{"formula": "triclinic NaPd4S8", "sg": "P-1, triclinic", "case": "without spin polarization", "xc": "r2SCAN meta-GGA", "V/N [Å³ per atom]": 22.8}
{"formula": "anti-NiAs-type niobium mononitride", "xc": "anisotropic Eliashberg theory in PBEsol", "anisotropic Eliashberg T_c [K]": 0.0, "measured": "NbN (Fm-3m): superconducting temperature 17.3 K"}
{"formula": "rutile germanium oxide", "case": "biaxial ε_∥ = -2.4%, (001) plane", "xc": "CHGNet 0.3.0 (machine-learned potential)", "lowest zone-center optical phonon frequency (negative if imaginary) [cm^-1]": 80.10}
{"formula": "trigonal As2CaCd2", "sg": "P-3m1, trigonal", "xc": "r²SCAN+rVV10", "D_calc [g/cm^3]": 5.78, "E_compound − E_competing phases [meV per atom]": -87, "E_coh per atom [eV per atom]": 2.94, "measured": "density 5.74 g/cm³ (CaAl2Si2 type, X-ray density, X-ray diffraction)"}
{"formula": "rhombohedral InN4Sc2Y", "sg": "R-3m, rhombohedral", "xc": "PET-OMAD-S (machine-learned potential)", "remark": "without LO-TO splitting", "maximum zone-center phonon frequency (no LO-TO splitting) [cm^-1]": 627}
{"formula": "Ge5Si9", "sg": "R3m", "xc": "GGA-PBEsol", "computed largest energy gap near the Fermi level [eV]": 0.317, "computed energy gap between occupied and unoccupied states [eV]": 0.317}
{"formula": "rhombohedral C2O2RbZr3", "sg": "R-3m, rhombohedral", "xc": "GGA-PBEsol", "D_calc [g/cm^3]": 6.22, "density of states at the Fermi energy [per eV per atom]": 0.12}
{"formula": "cubic strontium difluoride", "sg": "Fm-3m, cubic", "xc": "GGA-PBEsol", "remark": "without LO-TO splitting", "maximum zone-center phonon frequency (no LO-TO splitting) [cm^-1]": 283, "measured": "highest zone-centre phonon 383 cm⁻¹ (fluorite, 300 K)"}